Simulation summary

Crystal; Symmetry; Case; Method; Remark; Volume [Å³/atom]; experimental value
FrCs₅H₂F₄; C2/m, no. 12; -; r2SCAN meta-GGA; -; 29.0; -
intermetallic Li₅Tl₂; R3̄m, no. 166; -; r2SCAN meta-GGA; -; 18.5; volume = 18.71 Å³/atom (diffraction)
magnesium aluminum titanium oxide (MgAl₂TiO₆); R3, no. 146; -; BEEF-vdW; -; 9.6; -
InGeSe₃; P3̄1m, no. 162; -; r²SCAN+rVV10; -; 25.6; -
intermetallic LiAcBi; P6̄m2, no. 187; -; DFT (PBEsol); -; 28.9; -
magnesium carbodiimide; R3̄m, no. 166; -; HSE06 hybrid DFT; -; 10.9; -
pyrite-type nickel disulphide; Pa3̄, no. 205; -; r2SCAN meta-GGA; -; 15.4; volume = 15.32 Å³/atom (295 K, diffraction)
scandium gallium aluminum nitride (Sc₂GaAlN₄); P4/mmm, no. 123; -; WC; -; 10.3; -
intermetallic V₂Ni₂Ga; Cmmm, no. 65; -; r2SCAN meta-GGA; -; 12.3; -
intermetallic LaMg₄Zn₂; P4₂/mnm, no. 136; -; r2SCAN meta-GGA; -; 22.5; -
2H delafossite silver aluminum oxide; -; -; PET-OMat-S (machine-learned potential); -; 11.4; volume = 11.09 Å³/atom (diffraction)
Bi2O3; P-421c; -; DFT (PBEsol); -; 16.9; volume = 16.91 Å³/atom (diffraction)
Sc₄BBi₂; I4/mmm, no. 139; -; r2SCAN meta-GGA; -; 22.9; -
lithium indium gallium sulfide (Li₂InGaS₄); I4̄, no. 82; -; DFT (PBEsol); -; 21.0; -
Al3BP3Sb; P3m1; -; HSE06 hybrid DFT; -; 20.2; -
intermetallic SrMg₆Al₂; P4/mmm, no. 123; (001)-plane biaxial strain: +1.5%; rSCAN; -; 24.4; -
intermetallic Hf₈V; I4/mmm, no. 139; -; r2SCAN meta-GGA; -; 21.2; -
intermetallic NiAuSn₂Bi₄; P3, no. 143; -; r²SCAN+rVV10; -; 28.1; -
C₈H₄N₈; P2₁, no. 4; -; r²SCAN+rVV10; -; 10.7; volume = 11.17 Å³/atom (100 K, diffraction)
YInTeO6; P312; -; r2SCAN meta-GGA; -; 13.2; -
sodium auride; Cmcm, no. 63; -; PET-OMAD-S (machine-learned potential); -; 19.8; -
lanthanum palladium arsenide (La₂PdAs₂); P6₃/mmc, no. 194; -; PET-OMAD-S (machine-learned potential); -; 24.5; -
tetragonal strontium titanium oxide; I4/mcm, no. 140; (001)-plane biaxial strain: -3%; rigid-ion Morse (force field); doubtful; 11.7; unstrained SrTiO3 (I4/mcm): volume = 11.84 Å³/atom (diffraction)
tungsten aluminum germanide (WAl₆Ge); Pm3̄, no. 200; -; r2SCAN meta-GGA; -; 15.6; -